the La-Rh-Ga compound La₂Rh₅Ga₄ (Fmmm, #69) was studied in r²SCAN, where its volume equals 19 Å³ per atom.

Within HSE06+D3, B1 CaPo is found to have a volume of 33 Å³ per atom.

Within r2SCAN+D4, KNaSe (potassium sodium selenide) (P4/nmm, #129) is found to have a volume of 29 Å³ per atom. When KNaSe (Pnma) is measured, the volume is 28.00 Å³/atom (diffraction).

Within r²SCAN, the La-Al compound LaAl (I4/mmm, #139) is found to have a volume of 27 Å³ per atom.

Within r²SCAN, the Pd-Au compound PdAu₂ (P3̄m1, #164) is found to have a volume of 17 Å³ per atom.

Within r²SCAN, CaMgFeTe₃ (calcium magnesium iron telluride) (P1̄, #2) is found to have a volume of 31 Å³ per atom.

PdP2 (C2/c) (-0.8% uniaxial strain along [001]) was studied in PBEsol, where its volume equals 16 Å³ per atom.

Within r²SCAN, In2Si (C2/m) is found to have a volume of 25 Å³ per atom.

Fe2Pd8Au (Immm) was studied in r²SCAN, where its volume equals 15 Å³ per atom.

Within PBEsol, Sc₃SeTeS (C2/c, #15) is found to have a volume of 20 Å³ per atom.

Within r²SCAN, the Pd-Cd compound Pd₇Cd (Fm3̄m, #225) ([110] axis strained uniaxially by +1.2%) is found to have a volume of 15 Å³ per atom.

Within r²SCAN, Cs₂SrI₄ (cesium strontium iodide) (I4/mmm, #139) is found to have a volume of 56 Å³ per atom.

the Ba-Pd-Cu compound Ba₄Pd₃Cu (Pmm2, #25) was studied in r²SCAN, where its volume equals 31 Å³ per atom.

BaCaSn (Pnma) was studied in HSE06, where its volume equals 38 Å³ per atom.

the Ta-Nb-W compound TaNb₅W (Cm, #8) was studied in PBEsol, where its volume equals 17 Å³ per atom.

Within r²SCAN, BaNi₄Si₄ (barium nickel silicide) (I4/m, #87) is found to have a volume of 15 Å³ per atom.

the Au-Zn-Tl compound Au₈Zn₂Tl (C2/m, #12) was studied in HISS, where its volume equals 18 Å³ per atom.

CaFe₃Si₄O₁₂ (C2, #5) was studied in r2SCAN+U, where its volume equals 11 Å³ per atom.

InGa₅P₅Sb (P3m1, #156) (biaxial ε∥ = +2.4%, (0001) plane) was studied in HSE06, where its volume equals 23 Å³ per atom.

Within r²SCAN, La₁₂Ru₃₆Si₂₃B (P6̄m2, #187) is found to have a volume of 17 Å³ per atom.

Within PBEsol, Mg₂SeTe (R3̄m, #166) ([11̄00] axis strained uniaxially by -0.5%) is found to have a volume of 23 Å³ per atom.

Within r²SCAN, Si₁₃As₉ (P2/m, #10) is found to have a volume of 26 Å³ per atom.

MgSc2Te4 (C2/m) was studied in r2SCAN+rVV10, where its volume equals 29 Å³ per atom.

Sn₄Ge₂Se₃Te₃ (P2/m, #10) (under 4 GPa) was studied in PET-OMat-S (machine-learned potential), where its volume equals 26 Å³ per atom.